First-principles data

Within r²SCAN, La2Cu3Sn (Fmmm, #69) is found to have an imaginary part of the interband dielectric function at 0.5 eV of 71, an imaginary part of the interband dielectric function at 0.75 eV of 53, an imaginary part of the interband dielectric function at 1 eV of 38, an imaginary part of the interband dielectric function at 1.25 eV of 22, an imaginary part of the interband dielectric function at 1.5 eV of 18 and an imaginary part of the interband dielectric function at 2 eV of 14.
Within r²SCAN, Ca3Ni6SiB2 (R-3m, #166) is found to have an E_form of -0.41 eV per atom.
BaB2S6 (Cmce, #64) (at 300 K) was studied in r²SCAN, where its lattice component of thermal conductivity (κl) equals 2.0 W m-1 K-1, its κ_lat without phonon-isotope scattering equals 2.0 W m-1 K-1, its lattice thermal conductivity κL for 100 nm grains equals 1.6 W m-1 K-1, its lattice contribution to the thermal diffusivity equals 1.3 mm²/s, its volumetric heat capacity at constant volume equals 1.52 MJ/(m³ K) and its heat-capacity-weighted anharmonic linewidth (% of frequency) equals 3.6.
Within rev-vdW-DF2, TaPt3Se6Te2 (P3m1, #156) is found to have an a-axis lattice constant of 3.775 Å, a lattice constant c of 22.05 Å, a density of 9.126 g cm⁻³ and an average nearest-neighbor distance ⟨dNN⟩ of 2.600 Å.
Within r²SCAN, Y3Ir3In2Sn (Amm2, #38) is found to have an avg. Bader vol. (Y) of 15.0 Å³, an avg. Bader vol. (Ir) of 27.8 Å³, an avg. Bader vol. (In) of 20.6 Å³ and an avg. Bader vol. (Sn) of 21.2 Å³.
Rb3(CO3)F (R-3c) was studied in r²SCAN, where its EFG tensor eigenvalue Vzz for O equals -12.5 ×10²¹ V/m², its (Vxx − Vyy)/Vzz at the O site equals 0.94, its abs(CQ) for O equals 7.76 MHz, its highest pure quadrupole resonance frequency of oxygen equals 2.07 MHz, its EFG tensor eigenvalue Vzz for F equals 0.44 ×10²¹ V/m² and its (Vxx − Vyy)/Vzz at the F site equals 0.00.
TiCoPt6 (P4/mmm, #123) was studied in r²SCAN, where its saturation magnetisation μ_0M_s equals 0.32 T and its spin polarization P at the Fermi energy equals -9 %.
Within r²SCAN, Hg11ZnS12 (P1, #1) is found to have a density of 7.32 g cm⁻³, an energy relative to the most stable decomposition products of 51 meV per atom and a cohesive energy of 2.00 eV per atom.
Co2CuGa3 (P4/mmm, #123) was studied in r²SCAN, where its E_form equals -0.12 eV per atom.
CaCo4(TeO3)4Cl2 (C2/c, #15) was studied in r2SCAN+U+rVV10, where its computed bandgap energy equals 3.09 eV.
beta-cristobalite-type germanium oxide (I-42d, #122) (temperature: 300, grain: 20) was studied in r²SCAN, where its maximum directional lattice thermal conductivity at 300 K from the Boltzmann transport equation with r2SCAN equals 11.91 W m-1 K-1, its direction-averaged phonon thermal conductivity of the isotopically pure crystal at 300 K from the Boltzmann transport equation with r2SCAN equals 10.72 W m-1 K-1, its proportion of heat-carrying phonon scattering due to four-phonon interactions in an r2SCAN BTE calculation at 300 K equals 40.3 %, its phonon MFP at 50% of cumulative κL at 300 K from the Boltzmann transport equation with r2SCAN equals 24.1 nm, its BTE-calculated LTC along the a axis at 300 K using r2SCAN equals 11.91 W m-1 K-1 and its component of the lattice thermal conductivity tensor along b at 300 K (DFT-r2SCAN, BTE) equals 11.91 W m-1 K-1. Experiment gives GeO2 (P42/mnm) a thermal conductivity of 52.9 W/(m K) (film, 1100 nm, along c, 300 K, time-domain thermoreflectance).
Ga3Cl7 (trigallium heptachloride) (Pna2_1, #33) was studied in r2SCAN+rVV10, where its electron density-of-states effective mass equals 3.7 m_0, its effective density of states for electrons at T = 300 K equals 1.8e+20 cm⁻³, its energy of the next conduction band above the lowest one equals 0.00 eV, its effective mass (holes) equals 3.1 m_0, its hole DOS effective mass equals 2.5 m_0 and its effective valence band density of states (300 K) equals 1e+20 cm⁻³.
Within DFT-LDA, Ru2NiAl3 (P4/mmm, #123) is found to have a near-Fermi-level density of states (DOS, window half-width ≈ 0.2 eV) of 0.585 states/eV per atom.
Within PBEsol+DMFT, Mn2FeAl (P4/mmm, #123) is found to have a maximum long-time d-shell magnetic moment in the paramagnetic phase of 1.875 Bohr magnetons and a highest instantaneous on-site magnetic moment of the d electrons of 2.612 Bohr magnetons.
Within r2SCAN+rVV10, the (001) surface of Sn2Te5 (C2/m) (ending in half a plane of Te over Te and Sn) is found to have a displacement of surface tellurium atoms away from the middle of the slab of 0.19 Å.
Within r²SCAN, the (10-1) surface of CuAuSe4 (P21/m) (ending in Se over 2 Se) is found to have a specific surface energy of 0.20 J m-2.